Simulation summary

When cubic Fe3Ge (Pm-3m) is calculated with PBEsol+DMFT, the Sommerfeld parameter γ is 110.80 mJ/(mol K²). When Co6GeSi (P4/mmm) is calculated with r²SCAN, the distance to the convex hull is 40 meV atom⁻¹, the cohesive energy (E_coh) is 4.72 eV per atom, the electronic density of states at the Fermi level N(E_F) is 0.58 per eV per atom, the unrenormalized Sommerfeld coefficient γ_0 is 10.88 mJ/(mol K²) and the density is 8.43 g/cm^3. We ran r²SCAN on double perovskite La2MgPtO6 and found that its heat capacity C_v at 50 K is 34 J/(mol K), its heat capacity C_v at 100 K is 87 J/(mol K), its heat capacity C_v at 200 K is 161 J/(mol K), its heat capacity C_v at 298 K is 198 J/(mol K), its heat capacity C_v at 600 K is 234 J/(mol K) and its heat capacity C_v at 1000 K is 244 J/(mol K). We ran r2SCAN, harmonic on orthorhombic Cs3KHf2O6 (Ama2) and found that its upper bound over lower bound of the lowest forbidden phonon frequency range (DFT-r2SCAN, 1 if there is none) is 1.07, its zero-point energy (ZPE) calculated with r2SCAN is 45.2 meV atom⁻¹ and its r2SCAN phonon entropy S_ph(298 K) is 391 J/(mol K). When tetragonal Hf3FeRh2 (P4/mmm) is calculated with PBEsol+DMFT, the Sommerfeld parameter γ is 21.408 mJ/(mol K²). We ran r²SCAN on SrHfTiIr2 (I-4m2) and found that its distance to the convex hull is 70 meV atom⁻¹, its cohesive energy (E_coh) is 6.16 eV per atom, its electronic density of states at the Fermi level N(E_F) is 0.77 per eV per atom, its unrenormalized Sommerfeld coefficient γ_0 is 9.05 mJ/(mol K²), its density is 10.8 g/cm^3 and its formation energy per atom including spin-orbit coupling is -0.747 eV per atom. We ran r2SCAN, harmonic on NaBaMgGaSe4 (I-4) and found that its upper bound over lower bound of the lowest forbidden phonon frequency range (DFT-r2SCAN, 1 if there is none) is 1.1, its zero-point energy (ZPE) calculated with r2SCAN is 27.1 meV atom⁻¹ and its r2SCAN phonon entropy S_ph(298 K) is 309.6 J/(mol K). We ran r²SCAN on monoclinic NiRuP6 (C2/m) and found that its distance to the convex hull is 31 meV atom⁻¹, its cohesive energy (E_coh) is 4.37 eV per atom, its electronic density of states at the Fermi level N(E_F) is 0.07 per eV per atom, its unrenormalized Sommerfeld coefficient γ_0 is 1.28 mJ/(mol K²) and its density is 4.63 g/cm^3. When rhombohedral Hf2NbMn3 (R-3m) is calculated with PBEsol+DMFT, the Sommerfeld parameter γ is 52.692 mJ/(mol K²). When cubic Ni3Sb (Pm-3m) is calculated with PBEsol+DMFT, the Sommerfeld parameter γ is 15.324 mJ/(mol K²). We ran PBEsol+DMFT on tetragonal Nb3Hg2 (I4/mmm) and found that its Sommerfeld parameter γ is 7.055 mJ/(mol K²). When tetragonal Pd2AgAl (P4/mmm) is calculated with PET-OMAD-S (machine-learned potential), the lowest optical-branch frequency at the BZ center (negative for an imaginary mode) is 105.1 cm-1, the average linear CTE at 300 K is 13.02 ppm/K, the macroscopic Grüneisen parameter at 300 K is 2.186, the Cp (300 K) is 95.88 J/(mol K) and the absolute entropy at 298.15 K is 135.00 J/(mol K). We ran r²SCAN on orthorhombic LaPt3B (Imma) and found that its distance to the convex hull is 62 meV atom⁻¹, its cohesive energy (E_coh) is 6.35 eV per atom, its electronic density of states at the Fermi level N(E_F) is 0.57 per eV per atom, its unrenormalized Sommerfeld coefficient γ_0 is 6.70 mJ/(mol K²), its density is 13.55 g/cm^3 and its formation energy per atom including spin-orbit coupling is -0.892 eV per atom. We ran r²SCAN on Cu4Al (I4/m) and found that its distance to the convex hull is 6 meV atom⁻¹, its cohesive energy (E_coh) is 3.99 eV per atom, its electronic density of states at the Fermi level N(E_F) is 0.28 per eV per atom, its unrenormalized Sommerfeld coefficient γ_0 is 3.30 mJ/(mol K²) and its density is 7.83 g/cm^3. When B20 cobalt monosilicide (CoSi) (P213) (-1.2% uniaxial strain along [110]) is calculated with PBEsol+DMFT, the Sommerfeld parameter γ is 0.960 mJ/(mol K²). In experiments on CoSi (P213), the Sommerfeld coefficient is 1 mJ/(mol K²) (at a low temperature, from the heat capacity, on a single crystal). We ran PBEsol+DMFT on cubic ZnHfPtPd (F-43m) (on the lattice of MgHfPtPd) and found that its Sommerfeld parameter γ is 5.024 mJ/(mol K²).